Calculated properties

## PtCoO2 [R-3m], +1.5% biaxial strain in the (0001) plane
PBE+U results
volume: 10.7 Å³ per atom

## barium magnesium zinc sulfide (Ba2MgZnS4) [Cm]
r2SCAN+rVV10 results
volume: 25.2 Å³ per atom

## L10 PtPd
EAM (force field) results
volume: 14.7 Å³ per atom

## MgZnO2 [R-3m], -1.6% uniaxial strain along [1-100]
PET-OMAD-S (machine-learned potential) results
volume: 9.5 Å³ per atom

## lanthanum hydride (La3H7) [P-3m1]
r2SCAN+rVV10 results
volume: 13.3 Å³ per atom

## Ta2NbN3 [P-6m2]
PET-OMAD-S (machine-learned potential) results
volume: 10.6 Å³ per atom

## rock-salt zirconium nitride
PBEsol results
volume: 11.8 Å³ per atom
measured: volume 11.99 Å³/atom (diffraction)

## GaInBP3 [P3m1]
PET-OMat-S (machine-learned potential) results
volume: 19.4 Å³ per atom